Simulation summary

Compound; Space group; System; lab value; Theory; Remark; Result
CeIrSi; P213; -; -; DFT-PBE; -; ΔE_f -0.90 eV per atom
rorisite (CaFCl); P4/nmm; -3% biaxial strain in the (001) plane; -; HSE06@PBE; -; theoretical direct band gap 7.375 eV
B3 beryllium telluride; -; -; a = 5.626 Å (sphalerite, 298 K), density = 5.09 g/cm³ (zincblende, calculated density); DFT-PBEsol; -; "unit-cell edge length a 5.607 Å; D_calc 5.146 g/cm3; average nearest-neighbor distance 2.428 Å; shortest Te–neighbor distance in the first coordination shell 2.428 Å; largest Te–ligand distance in the first coordination shell 2.428 Å"
ordered Al0.5Ga0.5P; P-4m2; -; -; DFT-PBEsol; without LO-TO splitting; highest phonon wavenumber at q = 0 (without LO–TO splitting) 434 1/cm
Al8ThU3(0001) surface; R3m; -; -; RPBE; -; DFT-RPBE adsorption energy E_ads of H -0.38 eV
BiSbSnTe4; P2; -; -; PW91; doubtful: it includes the strain energy of another functional's geometry; ΔE_f -0.12 eV per atom
CaCd2P2; P-3m1; (0001) biaxial strain, ε = -1.2%; unstrained CaCd2P2 (P-3m1): band gap = 1.58 eV (powder, photoluminescence); PBE0@PBE; -; theoretical direct band gap 2.355 eV
AlPtZn3; P213; -; -; r2SCAN+rVV10; -; net magnetic moment μ 0.00 μB/atom
NRuTa; P4/nmm; -; -; DFT (r2SCAN); -; ρλ product along [001] 44.14 10⁻¹⁶ Ω m²
BrGe2N; Pmn21; 2D form, 2 ML; -; rVV10; -; cleavage energy E_cl 0.34 J/m2
ordered Zr0.5Ti0.5Se2; -; 2D form; -; MS2; doubtful: it includes the strain energy of another functional's geometry; mixing enthalpy ΔH_mix with respect to TiSe2 and ZrSe2 in the same 2D structure 21.23 meV atom⁻¹
AlHSiSr; P3m1; -; -; PBE+D3; -; average volume per atom 18.8 A^3/atom